Calculated properties

At the r2SCAN+U level, Ba₂Sr₆MnTi₇O₂₂ in Cmm2, no. 35 shows a mean Bader charge (Ba) of 1.54 e, a mean Bader charge (Sr) of 1.61 e, a mean Bader charge (Mn) of 1.23 e, a mean Bader charge (Ti) of 2.24 e and a mean Bader charge (O) of -1.35 e.

At the HSE06 level, Li₄Ga₃Si₃O₁₂Br sodalite shows an electronic permittivity of 2.50, a refractive index of 1.58, a birefringence of 0.000, a reflectance below the gap of 0.051 and an electronic polarisability of 24.9 Å³ per formula unit.

According to r²SCAN, La₃Mo₂N₆ in I4/mmm, no. 139 has a mean Bader basin volume (La) of 18.8 Å³, a mean Bader basin volume (Mo) of 11.9 Å³ and a mean Bader basin volume (N) of 13.3 Å³.

At the MACE-MPA-0 (machine-learned potential) level, rock-salt cadmium telluride ((110)-plane biaxial strain: +0.75%) shows a volume of 29.2 Å³/atom. Experiment gives unstrained CdTe (F-43m) a volume of 34.01 Å³/atom (diffraction).